Calculated properties

When Sr2Cr3O8 in P-1 is calculated with r2SCAN+U, the CV,m at 50 K is 31 J/(mol K), the CV,m at 100 K is 91 J/(mol K), the CV,m at 200 K is 190 J/(mol K), the CV,m at 298 K is 244 J/(mol K), the CV,m at 600 K is 300 J/(mol K) and the CV,m at 1000 K is 315 J/(mol K).

When Nb4Ni2C in Fd-3m is calculated with r2SCAN meta-GGA, the E_hull is 0.0 meV/atom, the atomization energy per atom is 6.49 eV/atom, the density of states at the Fermi energy is 1.04 per eV per atom, the bare Sommerfeld coefficient is 17.15 mJ/(mol K²) and the ρ is 8.40 g/cm3.

We ran PBEsol+DMFT on Ca2CuZnO4 in P4/mmm (remark: doubtful: the run may have ended in a false, metastable or unconverged electronic or spin state) and found that its electronic specific heat coefficient is 6.816 mJ/(mol K²).

We ran r2SCAN meta-GGA on AcPa3O8 in R-3m and found that its E_hull is 4 meV/atom, its atomization energy per atom is 7.67 eV/atom, its density of states at the Fermi energy is 0.27 per eV per atom, its bare Sommerfeld coefficient is 7.8 mJ/(mol K²), its ρ is 10.13 g/cm3 and its E_form (SOC) is -3.902 eV/atom.

We ran r2SCAN meta-GGA on BaCa2Au in Cmcm and found that its E_hull is 44 meV/atom, its atomization energy per atom is 2.85 eV/atom, its density of states at the Fermi energy is 0.95 per eV per atom, its bare Sommerfeld coefficient is 9.00 mJ/(mol K²), its ρ is 4.55 g/cm3 and its E_form (SOC) is -0.457 eV/atom.

We ran r2SCAN meta-GGA on Sc4CuIn3 in P4/mmm and found that its E_hull is 19 meV/atom, its atomization energy per atom is 3.88 eV/atom, its density of states at the Fermi energy is 0.63 per eV per atom, its bare Sommerfeld coefficient is 11.92 mJ/(mol K²) and its ρ is 5.81 g/cm3.

When CuNb2Se6 in C2/m is calculated with PBEsol+DMFT, the electronic specific heat coefficient is 10.152 mJ/(mol K²).

We ran r2SCAN meta-GGA on CuCoPtS4 in Imma and found that its CV,m at 50 K is 24.5 J/(mol K), its CV,m at 100 K is 70.7 J/(mol K), its CV,m at 200 K is 129.5 J/(mol K), its CV,m at 298 K is 151.9 J/(mol K), its CV,m at 600 K is 168.7 J/(mol K) and its CV,m at 1000 K is 172.2 J/(mol K).

When Er10Ru10C19 in Cm is calculated with r2SCAN meta-GGA, the E_hull is 0.0 meV/atom, the density of states at the Fermi energy is 0.34 per eV per atom, the bare Sommerfeld coefficient is 31.2 mJ/(mol K²) and the ρ is 9.93 g/cm3.

When CuPtF6 in Cc is calculated with r2SCAN meta-GGA, the vibrational contribution to the entropy at 50 K is 16.8 J/(mol K), the vibrational contribution to the entropy at 100 K is 52.8 J/(mol K), the vibrational contribution to the entropy at 200 K is 127.2 J/(mol K), the vibrational contribution to the entropy at 298 K is 187.2 J/(mol K), the vibrational contribution to the entropy at 600 K is 312.0 J/(mol K) and the vibrational contribution to the entropy at 1000 K is 410.4 J/(mol K).

When Mg2ScWO6 in P1 is calculated with r2SCAN+U, the CV,m at 50 K is 16 J/(mol K), the CV,m at 100 K is 61 J/(mol K), the CV,m at 200 K is 143 J/(mol K), the CV,m at 298 K is 187 J/(mol K), the CV,m at 600 K is 230 J/(mol K) and the CV,m at 1000 K is 242 J/(mol K).

When CuIn2Si2N5 in Cmc21 is calculated with PET-MAD, harmonic, on a structure that the potential relaxed and DFT didn't, the MLIP ratio of the top to the bottom of the first phonon gap (1 if gapless) is 1.14, the zero-point vibrational energy (ZPVE) from a machine-learning interatomic potential is 84.1 meV/atom and the harmonic lattice entropy at 298 K from ML force field phonons is 171 J/(mol K).

When SrNiPdBi2 in P21/m is calculated with r2SCAN meta-GGA, the E_hull is 45 meV/atom, the atomization energy per atom is 3.51 eV/atom, the density of states at the Fermi energy is 0.48 per eV per atom, the bare Sommerfeld coefficient is 5.65 mJ/(mol K²), the ρ is 9.33 g/cm3 and the E_form (SOC) is -0.446 eV/atom.

We ran r2SCAN meta-GGA on MgNi3Ge2 in P63/mmc and found that its E_hull is 38 meV/atom, its atomization energy per atom is 4.20 eV/atom, its density of states at the Fermi energy is 0.44 per eV per atom, its bare Sommerfeld coefficient is 6.24 mJ/(mol K²) and its ρ is 7.32 g/cm3.

We ran r2SCAN+rVV10 on La6ZnN2 in I4/mmm and found that its E_hull is 87 meV/atom, its atomization energy per atom is 4.80 eV/atom, its density of states at the Fermi energy is 0.91 per eV per atom, its bare Sommerfeld coefficient is 19.35 mJ/(mol K²) and its ρ is 6.54 g/cm3.

We ran r2SCAN meta-GGA on MoPt2-type VPt2 and found that its E_hull is 0.0 meV/atom, its atomization energy per atom is 5.96 eV/atom, its density of states at the Fermi energy is 0.55 per eV per atom, its bare Sommerfeld coefficient is 3.87 mJ/(mol K²), its ρ is 16.79 g/cm3 and its E_form (SOC) is -0.598 eV/atom. In experiments on it, the formation enthalpy is -111.6 kJ/mol (direct synthesis calorimetry at 1473 K).

When Y3Co7Ni2 in R-3m is calculated with r2SCAN meta-GGA, the E_hull is 53 meV/atom, the atomization energy per atom is 4.69 eV/atom, the density of states at the Fermi energy is 0.87 per eV per atom, the bare Sommerfeld coefficient is 24.6 mJ/(mol K²) and the ρ is 7.61 g/cm3.

When CaFe2Ga in Pmma is calculated with r2SCAN meta-GGA, the E_hull is 139 meV/atom, the atomization energy per atom is 3.69 eV/atom, the density of states at the Fermi energy is 0.60 per eV per atom, the bare Sommerfeld coefficient is 5.72 mJ/(mol K²) and the ρ is 5.12 g/cm3.

We ran PBEsol+DMFT on VTiCN in I41md and found that its electronic specific heat coefficient is 6.136 mJ/(mol K²).

When Mg4ZnGa5 in P4/mmm is calculated with r2SCAN meta-GGA, the E_hull is 99 meV/atom, the atomization energy per atom is 2.31 eV/atom, the density of states at the Fermi energy is 0.33 per eV per atom, the bare Sommerfeld coefficient is 7.7 mJ/(mol K²) and the ρ is 4.65 g/cm3.

We ran r2SCAN meta-GGA on CaAuZn11 in C2/m and found that its E_hull is 52 meV/atom, its atomization energy per atom is 1.85 eV/atom, its density of states at the Fermi energy is 0.34 per eV per atom, its bare Sommerfeld coefficient is 10.3 mJ/(mol K²), its ρ is 7.76 g/cm3 and its E_form (SOC) is -0.188 eV/atom.

When CoNi3 in R-3m (+1.6% biaxial strain in the (0001) plane) is calculated with PBEsol+DMFT, the electronic specific heat coefficient is 76.48 mJ/(mol K²).

When Sc2CuSi in Amm2 is calculated with r2SCAN meta-GGA, the E_hull is 37 meV/atom, the atomization energy per atom is 4.73 eV/atom, the density of states at the Fermi energy is 0.49 per eV per atom, the bare Sommerfeld coefficient is 4.64 mJ/(mol K²) and the ρ is 4.12 g/cm3.

We ran r2SCAN+DMFT at 600 K with a fixed double counting on TlNi2S2 in I4/mmm and found that its relative DMFT spectral weight of the magnetic ions at the poorer gap edge (taken as 0 for no gap or a gap set by a wide band) is 0.00 % and its electronic heat capacity coefficient by DMFT is 18.75 mJ/(mol K²). Experimentally, TlNi2S2 (I4/mmm) has a Sommerfeld coefficient of 30.55 mJ/(mol K²) (below 6 K, from the heat capacity, on a single crystal).